Computed values

collapsed tetragonal Ca122 by vdW-DF → volume 17.7 Å³ per atom
cubic TaIr (space group Pm-3m) by r2SCAN → magnetization M 0.00 μB per atom
tetragonal BaRuHgGe (space group P4/nmm) by r2SCAN → ρ(300 K) 60.7 micro-ohm cm
orthorhombic ThReB4 (space group Cmmm) by r2SCAN → r2SCAN square-wire resistivity ρ (w = 8 nm, T = 300 K) 32.6 micro-ohm cm
rhombohedral GaAlNP (space group R3m), 10 GPa by PBE0 → calculated band gap E_g 0.94 eV
orthorhombic ordered K2Mg0.5Zn0.5Sn (space group Pmma) by r2SCAN → density 2.68 g cm⁻³, formation energy with respect to competing phases 6 meV/atom, E_coh per atom 1.88 eV/atom
tetragonal Hf10MnSb5 (space group I422) by PBE → magnetization M 0.10 μB per atom
wurtzite AlN (space group P63mc) by PBE → hole eff. mass (directional harmonic avg.) 0.651 m_e
triclinic TlAlSi2Te6 (space group P1) by r²SCAN+rVV10 → calculated band gap E_g 1.66 eV
antiperovskite Nd3InC by r2SCAN → bulk modulus K 68 GPa
GaVO4 (space group I-4) by r2SCAN → density 2.64 g cm⁻³, formation energy with respect to competing phases 40 meV/atom, E_coh per atom 5.41 eV/atom
trigonal SrTc2O6 (space group P-31m) by r2SCAN → calculated band gap E_g 0.00 eV
tetragonal RuCuAl (space group I4mm) by PET-OMat-S (machine-learned potential) → volume 13.2 Å³ per atom
hexagonal Ag2Ga (space group P-6m2) by r2SCAN → volume 17.1 Å³ per atom
1T-SnSe2 (space group P-3m1), sheet, 5 layers by HSE06@PBE → calculated band gap E_g 1.08 eV [measured: bulk SnSe2 (1T layered hexagonal (trigonal), P-3m1): band gap 1.21 eV (77.6 K, scanning tunneling spectroscopy)]
B1 sodium hydride by PET-OMAD-S (machine-learned potential) → Hill-averaged shear modulus G_H 18.23 GPa, isotropic Young's modulus in the Voigt–Reuss–Hill (VRH) scheme 42.99 GPa, C11 45.46 GPa, C12 10.75 GPa, C44 18.84 GPa, ν_H 0.179